formula	space group	functional	energy of Ce³⁺'s lowest 4f-5d absorption [eV]	energy of Ce³⁺'s 5d-4f emission [eV]
LuYO2I2	P4mm	PBEsol ΔSCF, scaled to measurement	3.16	3.01